Calculated properties

compound, space group, case, experiment, method, computed band-gap energy [eV]
KNaZnCdSbAs, P3m1, -, -, evGW@r2SCAN, 0.91
TiMo6Ga, "Amm2, orthorhombic", -, -, HSE06 hybrid DFT, 0.00
Hf2PtSe3STe2, Cm, +1% biaxial strain in the (001) plane, -, M05, 1.57
Ta2Nb4CN5(100) surface, "C2/m, monoclinic", 5.6 Å film, -, DFT-LDA, 0.00
Sb4Te3, "R-3m, rhombohedral", -, -, HSE06 hybrid DFT, 0.00
Cd5Te4Se, "P3m1, trigonal", -, "Cd5Te4Se (alloy, F-43m): band gap = 1.43 eV (photoluminescence)", r2SCAN meta-GGA, 0.80
La9In5S21, R3, -, -, HSE06 hybrid DFT, 2.84
Sr2CeTaO6, P21/c, -, -, HSE06 hybrid DFT, 2.77
SrCd3Cl8, "R-3m, rhombohedral", -, -, r2SCAN+rVV10, 3.99
RbAg2ReCl8, P-1, -, -, HSE06 hybrid DFT, 0.00
Sr4CuRh2O9, "C2, monoclinic", -, -, HSE06 hybrid DFT, 0.97
hexagonal perovskite barium nickel trioxide, -, "+2% biaxial strain in the (11-20) plane, other dimensions held", -, HSE06 hybrid DFT, 3.17